Computed values

When In₅As₃Se₃ (space group Pmm2) (at 600 K) is calculated with r2SCAN+rVV10, the lattice thermal conductivity is 1.3 W/(m K), the isotopically pure lattice thermal conductivity is 1.3 W/(m K), the lattice thermal conductivity in 100 nm grains is 1.1 W/(m K), the lattice thermal diffusivity is 0.94 mm²/s, the isochoric heat capacity is 1.41 MJ/(m³ K) and the heat capacity weighted anharmonic linewidth percent of frequency is 3.9.
We ran r²SCAN on YCuZnAs2 (space group P3m1) (at 300 K) and found that its lattice thermal conductivity (a) is 4.1 W/(m K), its lattice thermal conductivity (b) is 4.1 W/(m K) and its lattice thermal conductivity (c) is 1.5 W/(m K).
We ran r²SCAN on koechlinite (Bi₂MoO₆) (at 300 K) and found that its lattice thermal conductivity is 1.7 W/(m K), its isotopically pure lattice thermal conductivity is 1.7 W/(m K), its lattice thermal conductivity in 100 nm grains is 1.5 W/(m K), its lattice thermal diffusivity is 0.70 mm²/s, its isochoric heat capacity is 2.36 MJ/(m³ K) and its heat capacity weighted anharmonic linewidth percent of frequency is 4.5.
When Sr₂LaPtO₆ (space group P2₁/c) (at 600 K) is calculated with r²SCAN, the lattice thermal conductivity is 1.4 W/(m K), the isotopically pure lattice thermal conductivity is 1.4 W/(m K), the lattice thermal conductivity in 100 nm grains is 1.2 W/(m K), the lattice thermal diffusivity is 0.51 mm²/s, the isochoric heat capacity is 2.66 MJ/(m³ K) and the heat capacity weighted anharmonic linewidth percent of frequency is 7.7.
When pre-perovskite PbTiO₃ (at 300 K) is calculated with r²SCAN, the lattice thermal conductivity (a) is 1.1 W/(m K), the lattice thermal conductivity (b) is 1.1 W/(m K) and the lattice thermal conductivity (c) is 3.0 W/(m K). Experimentally, PbTiO3 (P4mm) has a thermal conductivity of 5.03 W/(m K) (300 K) and a thermal conductivity of 2 W/(m K) (single crystal).
We ran r2SCAN+U on KMnPO3F3 (space group P21/c) (at 300 K) and found that its lattice thermal conductivity (a) is 1.6 W/(m K), its lattice thermal conductivity (b) is 0.69 W/(m K) and its lattice thermal conductivity (c) is 1.8 W/(m K).
When AuPS2 (space group Pm) (at 600 K) is calculated with r2SCAN+rVV10, the lattice thermal conductivity (a) is 4.8 W/(m K), the lattice thermal conductivity (b) is 7.8 W/(m K) and the lattice thermal conductivity (c) is 1.5 W/(m K).
When Ga₂TeSeS (space group Cc) (at 600 K) is calculated with r2SCAN+rVV10, the lattice thermal conductivity is 2.0 W/(m K), the isotopically pure lattice thermal conductivity is 2.1 W/(m K), the lattice thermal conductivity in 100 nm grains is 1.4 W/(m K), the lattice thermal diffusivity is 1.3 mm²/s, the isochoric heat capacity is 1.54 MJ/(m³ K) and the heat capacity weighted anharmonic linewidth percent of frequency is 2.8.